Computed values

Task: estimate the r2SCAN result for Nb2MoSi2 (P4/mbm, No. 127).
Answer: bulk modulus 217 GPa

Task: estimate the r2SCAN+rVV10 result for C14H20FNOS (P2_1, No. 4).
Answer: mean Bader basin volume (C) 9.4 Å³, mean Bader basin volume (H) 6.7 Å³, mean Bader basin volume (O) 17.9 Å³, mean Bader basin volume (N) 10.7 Å³, mean Bader basin volume (S) 14.0 Å³ and mean Bader basin volume (F) 16.2 Å³

Q: What does r2SCAN give for KNaGeO3 (Pna2_1, No. 33) (temperature: 300 K)?
A: The lattice thermal conductivity within one 100 nm grain (a) is 1.4 W/(m K), the lattice thermal conductivity within one 100 nm grain (b) is 1.2 W/(m K) and the lattice thermal conductivity within one 100 nm grain (c) is 1.5 W/(m K).

Task: estimate the r2SCAN result for O as an interstitial at the interface of Ge on Si(110) (0.8×10¹⁴ per cm²).
Answer: segregation energy (from the interior of Si) -0.04 eV, segregation energy (from the interior of Ge) -1.58 eV and shift of the band offsets (Ge less Si) 0.00 eV

Q: What does r2SCAN give for Fe7Co (R-3m, No. 166)?
A: The density is 8.06 g/cm³.

Q: What does BEEF-vdW give for Ta6Co5Cu (Immm, No. 71)?
A: The magnetic moment is 0.71 μB/atom.

Q: What does r2SCAN+rVV10 give for CrVO4-type indium orthovanadate?
A: The bulk modulus is 88 GPa.
As measured, it has a bulk modulus of 69 GPa (powder, synchrotron X-ray diffraction in a diamond-anvil cell).

Task: estimate the HSE06 result for Na4MgWO6 (C2, No. 5).
Answer: theoretical band gap 5.06 eV